DFT results

PET-OMat-S (machine-learned potential) gives CrMn2Fe in Fm-3m (remark: without LO-TO splitting) a highest zone-center phonon of 270 cm-1.

r²SCAN+U gives CaLaFeCrO6 in Pc, no. 7 (remark: without LO-TO splitting) a highest zone-center phonon of 729 cm-1.

PBEsol+U gives CaMg6La in P-6m2 (remark: without LO-TO splitting) a highest zone-center phonon of 225 cm-1.

MEAM (force field) predicts that MnFe7 in I4/mmm, no. 139 (remark: without LO-TO splitting) has a highest zone-center phonon of 281 cm-1.

GGA-PBEsol predicts that ScInAlN3 in P3m1 (at 8 GPa) (remark: without LO-TO splitting) has a highest zone-center phonon of 690 cm-1.

r²SCAN+rVV10 gives BaS in Pm-3m (remark: has imaginary modes; without LO-TO splitting) a highest zone-center phonon of 122 cm-1. Experiment gives BaS (Fm-3m) a highest zone-centre phonon of 150 cm⁻¹ (infrared reflection TO mode).

LDA predicts that Rb2ZnO2 in I4/mmm, no. 139 (remark: without LO-TO splitting) has a highest zone-center phonon of 787 cm-1.

r²SCAN+rVV10 gives Cs2KTbCl6 in Fm-3m, no. 225 (remark: has imaginary modes; without LO-TO splitting) a highest zone-center phonon of 299 cm-1.